Calculated properties

With r2SCAN, we obtain for Ti2InN MAX phase (temperature: 300 K) a median speed (heat carriers along the best direction) of 2.1 km/s and a median lifetime (heat carriers along the best direction) of 12 ps.

Calculations on the (001) surface of Ir1 W1 [P2/m] with r2SCAN (remark: on (001), next to Ir) yield a barrier to splitting gaseous H2O in r2SCAN of 0.90 eV, a barrier to splitting adsorbed H2O in r2SCAN of 1.28 eV, a transition-state energy for splitting H2O in r2SCAN of 0.9 eV and an energy of H2O's fragments side by side in r2SCAN of 0.29 eV.

Calculations on Ca1 La2 O6 Zr1 [R-3] with r2SCAN yield an elastic constant (C11) of 226 GPa, an elastic constant (C12) of 101 GPa, an elastic constant (C13) of 42.1 GPa, an elastic constant (C33) of 149 GPa, an elastic constant (C44) of 49.8 GPa and an elastic constant (C14) of 1.5 GPa.

Calculations on Ba2 C1 Cs1 F4 N5 Sr1 [Cmme] with G0W0@r2SCAN yield a computed band gap by G0W0 of 5.47 eV.

With r2SCAN+rVV10, we obtain for cubic GeTe(100) on a tetragonal Ga2Te5(121) substrate a work of separation of 0.44 J/m², a shortest distance across of 2.55 Å and an interface dipole of -0.76 eV.

Calculations on Mg8 N6 Zn1 [P63/mcm] with r2SCAN yield a lattice thermal conductivity in its best direction at 300 K by the Boltzmann equation in r2SCAN of 8.66 W/(m K).

With r2SCAN, we obtain for monoclinic lithium boron nitride a rms displacement along one axis at 0 K (Li) of 0.085 Å, a rms displacement along one axis at 0 K (B) of 0.058 Å and a rms displacement along one axis at 0 K (N) of 0.063 Å.

With r2SCAN+U, we obtain for Cr2 Mg1 O10 P2 [P1] a field gradient Vzz (Mg) of -2.23 ×10²¹ V/m², a field gradient's asymmetry (Mg) of 0.72, a quadrupole coupling size (Mg) of 10.7 MHz and a highest NQR line (Mg) of 2.98 MHz.

With HSE06 with spin–orbit coupling, we obtain for the AlxGa1−xSb (x = 0.6875)–Al0.4375Ga0.5625As0.0625Sb0.9375 heterointerface, coherently strained to (001)-oriented AlSb an electron barrier from the first layer into the second of -0.240 eV, a hole barrier from the first layer into the second of -0.117 eV, a computed first layer's gap of 1.348 eV and a computed second layer's gap of 0.991 eV.

Calculations on Ni7Mg [Fm-3m] (-1% biaxial strain in the (001) plane) with r2SCAN yield a density of states within about 0.2 eV of the Fermi level of 0.962 states/eV per atom, a spin polarisation near the Fermi level of -66.53 % and a largest spin moment on one atom of 0.748 μB.

With r2SCAN+rVV10, we obtain for Ce1 La1 Se3 [Pnma] an energy above hull of 0.0 meV/atom, a cohesive energy of 5.63 eV/atom and a density of 6.22 g/cm³.

With r2SCAN+rVV10, we obtain for Ba1 Br1 N1 Sr1 [R3m] an electron mass (in the ab plane) of 0.66 m_e and an electron mass (along c) of 0.72 m_e.

Calculations on electrons in Ca3PN [Pm-3m] with HSE06 with spin–orbit coupling yield a Seebeck coefficient at 600 K (doping 1e+18 per cm³) of -530 μV/K, a Seebeck coefficient at 600 K (doping 1e+19 per cm³) of -333 μV/K, a Seebeck coefficient at 600 K (doping 1e+20 per cm³) of -153 μV/K and a Seebeck coefficient at 600 K (doping 1e+21 per cm³) of -47 μV/K.

Calculations on L12-ordered CrPt3 with rVV10 yield a spin moment of Cr of 2.72 μB and a spin moment of Pt of 0.04 μB. As measured, it has an ordered moment of 2.88 μB (for Cr, polarized neutron diffraction) and an ordered moment of 0.27 μB (Cu3Au (L1_2) type, for Pt, 298 K, antiparallel to Cr moment, neutron diffraction).

Calculations on Bi1 O9 Pa2 Rb3 [P-3m1] with r2SCAN yield a hole mass (in the ab plane) of 1.5 m_e and a hole mass (along c) of 1.1 m_e.

Calculations on the (10-11) surface of Sr7Hf(BO3)6 [R-3] (ending in Sr over O, from the bulk band edges) with r2SCAN yield a surface ionization energy of 4.90 eV.

With r2SCAN, we obtain for Ga1 Na1 O4 Pb1 [I-4] a volume of 16.5 Å³/atom.

Calculations on alpha-Co2P2O7 [P21/c] with r2SCAN+U yield a formation energy of -2.13 eV/atom.

Calculations on a dilute B solute on Si's site in Zr5Si4 [P41212] with r2SCAN yield a heat of solution at saturation of 1.45 eV and a change of volume of -7.8 Å³ per solute atom.

Calculations on Mg1 Sb3 Zn3 [R-3] with r2SCAN yield a quadrupole coupling size (Zn) of 4.39 MHz, a highest NQR line (Zn) of 1.23 MHz, a field gradient Vzz (Sb) of 4.73 ×10²¹ V/m², a field gradient's asymmetry (Sb) of 0.81, a quadrupole coupling size (Sb) of 62.1 MHz and a highest NQR line (Sb) of 17.0 MHz.

Calculations on Fdd2 Sr3P4(100) on F-43m InP(110), fit 2 with r2SCAN+rVV10 yield a shortest distance across of 2.20 Å.

Calculations on C1 Hf1 Sn1 Zr1 [P-3m1] with r2SCAN yield a permittivity at 633 nm (ε1) of 3.4 and a permittivity at 633 nm (ε2) of 16.

With r2SCAN, we obtain for O5 S1 Sn1 [C2/c] a hole mass (at 7° from c) of 2.9 m_e and a hole mass (at 7° from the normal to the bc plane) of 14 m_e.

With r2SCAN, we obtain for In2 Pd9 V1 [P4/mmm] an electrons per atom (filled shells, In 5p) of 1.9 and a band centre from the Fermi level (filled shells, In 5p) of -3.69 eV.

Calculations on Gd6MoO12 [R-3] with r2SCAN and HSE06 yield a strongest infrared line of 312 cm-1, a strongest infrared line's intensity of 6510 km/mol, a total infrared intensity of 21862 km/mol and a highest polar longitudinal frequency of 682 cm-1.

Calculations on Cs1 La1 O6 Se2 [C2/c] with r2SCAN with spin–orbit coupling yield a valence spin splitting of 0.00 meV, a valence spin splitting coefficient α of 0.00 eV Å, a conduction spin splitting of 0.00 meV and a conduction spin splitting coefficient α of 0.00 eV Å.

With TASK, we obtain for cadmium selenide (CdSe) [P42/mnm] (at the lattice parameters of CdS) a computed smallest direct gap of 2.496 eV. When CdSe (P63mc) is measured, the band gap is 1.75 eV (n-type).

Calculations on Al8 As1 In2 N8 Sb1 [P-4] with PET-MAD-S 1.6 (machine-learned potential) yield a bulk modulus of 150 GPa.

Calculations on Ir5 Ru4 [I4/mmm] with r2SCAN yield a plasma frequency of 7.79 eV, a rms Fermi velocity of 6.21 ×10⁵ m/s, a resistivity times mean free path of 5.51 ×10⁻¹⁶ Ω m², a lowest plasma frequency of 7.58 eV, a highest plasma frequency of 8.19 eV and a resistivity times mean free path along best axis of 4.99 ×10⁻¹⁶ Ω m².

With r2SCAN, we obtain for Fe2 Ir1 Rh9 [P4/mmm] a bulk modulus of 261 GPa.

With r2SCAN+U, we obtain for Sr3Mn2O6 [I4/mmm] (at 300 K) a cubic forces at classical thermal displacements percent of harmonic of 15, a four phonon percent of heat carrying phonons scattering of 8 and a tunnelling percent of conductivity of 6.

With r2SCAN+rVV10, we obtain for the (0001) surface of Ca5SnS6 [P-3m1] a surface energy of 0.31 J/m2.